First-principles data

At the PET-OMat-S (machine-learned potential) level, In₄B₂N₄AsP [Cm, No. 8] (remark: without LO-TO splitting) shows a maximum zone-center phonon frequency (no LO-TO splitting) of 908 cm⁻¹.
At the EAM (force field) level, Fe₂Au₆Ag [C2/m, No. 12] (remark: without LO-TO splitting) shows a maximum zone-center phonon frequency (no LO-TO splitting) of 184 cm⁻¹.
At the r2SCAN meta-GGA level, Ga₂Al₃N₅ [Imm2, No. 44] (at 20 GPa) (remark: without LO-TO splitting) shows a maximum zone-center phonon frequency (no LO-TO splitting) of 866 cm⁻¹.
At the DFT (PBEsol) level, Mg₃Zn₃S₄Te₂ [P3m1, No. 156] (remark: without LO-TO splitting) shows a maximum zone-center phonon frequency (no LO-TO splitting) of 391 cm⁻¹.
At the r2SCAN+rVV10 level, YAgSnTe3 [P21/m] (remark: has imaginary modes; without LO-TO splitting) shows a maximum zone-center phonon frequency (no LO-TO splitting) of 171 cm⁻¹.
At the DFT (PBEsol) level, Li₆NBr₃ [P3̄m1, No. 164] (remark: without LO-TO splitting) shows a maximum zone-center phonon frequency (no LO-TO splitting) of 677 cm⁻¹.
According to r2SCAN meta-GGA, HfFeRuGe [F4̄3m, No. 216] (remark: without LO-TO splitting) has a maximum zone-center phonon frequency (no LO-TO splitting) of 254 cm⁻¹.
At the r2SCAN meta-GGA level, CuHPO₄ [R3̄, No. 148] (remark: without LO-TO splitting) shows a maximum zone-center phonon frequency (no LO-TO splitting) of 3341 cm⁻¹.
According to r2SCAN meta-GGA, CsCaCO₃F [P6̄m2, No. 187] (on the lattice of CsPbCO3F) (remark: without LO-TO splitting) has a maximum zone-center phonon frequency (no LO-TO splitting) of 1436 cm⁻¹.
According to PET-OMat-S (machine-learned potential), MoTi₃NiSi₇ [Pmm2, No. 25] (remark: without LO-TO splitting) has a maximum zone-center phonon frequency (no LO-TO splitting) of 455 cm⁻¹.
At the r2SCAN meta-GGA level, Ba₅Sb₂O₁₀ [Cmc2₁, No. 36] (remark: has imaginary modes; without LO-TO splitting) shows a maximum zone-center phonon frequency (no LO-TO splitting) of 735 cm⁻¹.
At the rVV10 level, ScSb₃Se₂Te₄ [R3m, No. 160] (remark: without LO-TO splitting) shows a maximum zone-center phonon frequency (no LO-TO splitting) of 220 cm⁻¹.
According to PET-MAD-S 1.6 (machine-learned potential), BeZn4S4Te [R3m] (-3.6% uniaxial strain along [11-20], other dimensions held) (remark: without LO-TO splitting) has a maximum zone-center phonon frequency (no LO-TO splitting) of 625 cm⁻¹.
According to DFT (PBEsol), W₂Ta₂Si₇Ge [I4mm, No. 107] (remark: without LO-TO splitting) has a maximum zone-center phonon frequency (no LO-TO splitting) of 405 cm⁻¹.
According to HSE12, KNaTeBr₄Cl₂ [C2, No. 5] (remark: without LO-TO splitting) has a maximum zone-center phonon frequency (no LO-TO splitting) of 257 cm⁻¹.
When unstrained InP (zinc blende, F-43m) is measured, the highest zone-centre phonon is 305 cm⁻¹ (single crystal, 300 K, Raman scattering). According to GFN1-xTB (tight binding), wurtzite InP [P63mc] (-2.4% uniaxial strain along [11-20]) (remark: without LO-TO splitting) has a maximum zone-center phonon frequency (no LO-TO splitting) of 341 cm⁻¹.